DFT results

C4H4N2O10V4Zn in Cmcm
functional: HSE06 hybrid DFT
computed least direct gap: 1.67 eV

Na2GaAlSn4 in P21
functional: HSE06 hybrid DFT
computed least direct gap: 1.06 eV

FeOsO4 in I41md
functional: HSE06 hybrid DFT
computed least direct gap: 1.38 eV

Ni3Mn2Sb(PO4)6 in P1
functional: HSE06 hybrid DFT
computed least direct gap: 0.76 eV

Na2DyWO4(PO4) in Ibca
functional: HSE06 hybrid DFT
remark: 4f levels left out
computed least direct gap: 6.48 eV
computed band gap with spin-orbit coupling: 6.42 eV
computed least direct gap with spin-orbit coupling: 6.43 eV

dipotassium dimolybdate (K2Mo2O7) in P-1
functional: BLYP
computed least direct gap: 3.36 eV

C8H16CdCl4N6 in P-1
functional: HSE06 hybrid DFT
computed least direct gap: 4.91 eV
computed band gap with spin-orbit coupling: 4.89 eV

CaInTaO5 in C2/c
functional: r2SCAN meta-GGA
computed least direct gap: 3.45 eV
computed band gap with spin-orbit coupling: 3.20 eV

YInTe2 in R-3m
functional: HSE06 hybrid DFT
computed least direct gap: 1.24 eV
computed band gap with spin-orbit coupling: 0.16 eV
computed least direct gap with spin-orbit coupling: 1.14 eV

Tl3ZrSb3S8 in R-3m
functional: HSE06 hybrid DFT
computed least direct gap: 0.89 eV
computed band gap with spin-orbit coupling: 0.72 eV
computed least direct gap with spin-orbit coupling: 0.73 eV

KTb(CO3)2 in C2/c
functional: HSE06 hybrid DFT
remark: 4f levels left out
computed least direct gap: 6.20 eV

Rb2HoGaI6 in R-3
functional: HSE06 hybrid DFT
remark: 4f levels left out
computed least direct gap: 3.35 eV
computed band gap with spin-orbit coupling: 3.23 eV
computed least direct gap with spin-orbit coupling: 3.23 eV

KBaPdH3 in P63/mmc
functional: r2SCAN meta-GGA
computed least direct gap: 2.25 eV

dilead trioxide (Pb2O3) in P21/c
functional: HSE06 hybrid DFT
computed least direct gap: 2.17 eV
computed band gap with spin-orbit coupling: 1.97 eV

C8H16Br4S4Sn in Cmcm
functional: HSE06 hybrid DFT
computed least direct gap: 2.39 eV
computed band gap with spin-orbit coupling: 2.38 eV
computed least direct gap with spin-orbit coupling: 2.39 eV

BaMn2Sb2 in I4/mmm
functional: HSEsol
computed least direct gap: 0.99 eV
expt.: band gap = 0.41 eV (tetragonal ThCr2Si2-type, four-probe electrical resistivity)

KEuIrH6 in F-43m
functional: HSE06 hybrid DFT
computed least direct gap: 2.39 eV

C6H16B10 in P-1
functional: r2SCAN+rVV10
computed least direct gap: 4.51 eV

PHSF2 in P21/c
functional: HSE06 hybrid DFT
computed least direct gap: 5.62 eV

Cs2AgGaF6 in Fm-3m
functional: HSE06+D3
computed least direct gap: 4.90 eV
density: 5.48 g/cm³
energy above competing phases: -36 meV/atom

K2CdNiF6 in Fm-3m
functional: HSE06 hybrid DFT
computed least direct gap: 5.31 eV

GaCrO3 in C2/c
functional: HSE06 hybrid DFT
computed least direct gap: 4.76 eV

Ba2HfS4 in I4/mmm
functional: HSE06 hybrid DFT
computed least direct gap: 1.78 eV

CsAgSiTe3 in P2221
functional: HSE06 hybrid DFT
computed least direct gap: 1.85 eV

strontium metaborate (SrB2O4) in Pbcn
functional: HSE06 hybrid DFT
computed least direct gap: 6.94 eV

BiScS3 in R3c
functional: HSE06 hybrid DFT
computed least direct gap: 2.45 eV
computed band gap with spin-orbit coupling: 1.61 eV
computed least direct gap with spin-orbit coupling: 1.65 eV

Cs2Pm2PuS6 in C2/m
functional: HSE06 hybrid DFT
remark: 4f levels left out
computed least direct gap: 2.21 eV

SrNi3(CO3)4 in R32
functional: r2SCAN+U
computed least direct gap: 3.92 eV

MgAl2SiP4 in I-42m
functional: HSE06 hybrid DFT
computed least direct gap: 2.17 eV

RbLuO2 in P63/mmc
functional: HSE06 hybrid DFT
computed least direct gap: 5.17 eV
computed band gap with spin-orbit coupling: 5.12 eV
computed least direct gap with spin-orbit coupling: 5.12 eV

PbB12H12 in P31c
functional: HSE06 hybrid DFT
computed least direct gap: 5.13 eV
computed band gap with spin-orbit coupling: 4.04 eV
computed least direct gap with spin-orbit coupling: 4.19 eV

KBaMnCl5 in C2/c
functional: HSE06 hybrid DFT
computed least direct gap: 5.56 eV